| crystal | space group | system | expt. | theory | calculated band gap E<sub>g</sub> [eV] |
|---|---|---|---|---|---|
| monoclinic InSe | C2/m, No. 12 | - | InSe (R3m): band gap 1.26 eV (300 K, Photoluminescence) | HSE06+D3 | 1.89 |
| tetragonal AgBi<sub>2</sub>CuO<sub>2</sub>S<sub>2</sub> | P-4m2, No. 115 | - | - | HSE06 hybrid DFT | 1.40 |
| trigonal SrCu<sub>2</sub>Te<sub>2</sub> | P-3m1, No. 164 | - | - | DD-r2SCANH | 1.76 |
| PbNbO3 | Pm-3m | on the lattice of BaNbO3 | - | DFT (PBEsol) | 0.00 |
| monoclinic Bi<sub>2</sub>Si<sub>2</sub>O<sub>7</sub> | C2/m, No. 12 | - | - | B3PW91 | 3.88 |
| rhombohedral Cs<sub>3</sub>(B<sub>12</sub>H<sub>12</sub>)I | R-3m, No. 166 | - | - | r2SCAN meta-GGA | 5.12 |
| monoclinic Y<sub>6</sub>CS<sub>2</sub> | C2/m, No. 12 | - | - | r2SCAN+rVV10 | 0.00 |
| trigonal In<sub>2</sub>SeS<sub>2</sub> | P-3m1, No. 164 | - | - | HSE06 hybrid DFT | 1.05 |
| orthorhombic CuNiMnO<sub>4</sub> | Imma, No. 74 | - | - | r2SCAN+U | 0.81 |
| triclinic In<sub>2</sub>TaBr<sub>8</sub> | P-1, No. 2 | - | - | HSE06 hybrid DFT | 1.16 |
| monoclinic Re<sub>2</sub>S<sub>3</sub>Te | Pm, No. 6 | - | - | HISS+SOC | 0.00 |
| orthorhombic Sr<sub>6</sub>Ca<sub>2</sub>CoFe<sub>7</sub>O<sub>24</sub> | Cmm2, No. 35 | - | - | HSE06 hybrid DFT | 0.00 |
| tetragonal CuAl<sub>8</sub> | I4/mmm, No. 139 | - | - | r2SCAN meta-GGA | 0.00 |
| Rb<sub>4</sub>BeP<sub>2</sub> | - | (11-20) slab, about 9 Å thick, orientation given in the ordered crystal's axes, with tin in place of the outermost beryllium | - | HSE06 hybrid DFT | 0.59 |
| cubic Ba<sub>2</sub>ZnTeO<sub>6</sub> | Fm-3m, No. 225 | - | Ba2ZnTeO6 (12-layer polytype, R-3m): band gap 3.52 eV (powder, UV-visible absorption) | HSE06 hybrid DFT | 2.71 |
| tetragonal AgGeBO<sub>4</sub> | I-4, No. 82 | - | - | HSE06 hybrid DFT | 3.62 |